CoNi3 (R-3m)
functional: PBEsol
single-crystal elastic constant C12: 160.0 GPa
single-crystal elastic constant C13: 123.7 GPa
single-crystal elastic constant C33: 449.8 GPa
single-crystal elastic constant C44: 98.38 GPa
largest atomic spin magnetic moment: 1.678 μ_B
ν_VRH: 0.287
observed: CoNi3 (alloy, Fm-3m): ordered moment = 1.9 μB (for Co, neutron diffuse scattering)

FeNi2Cu (#123)
functional: PBEsol
single-crystal elastic constant C12: 88.10 GPa
single-crystal elastic constant C13: 169.2 GPa
single-crystal elastic constant C33: 275.9 GPa
single-crystal elastic constant C44: 132.3 GPa
largest atomic spin magnetic moment: 2.497 μ_B
ν_VRH: 0.309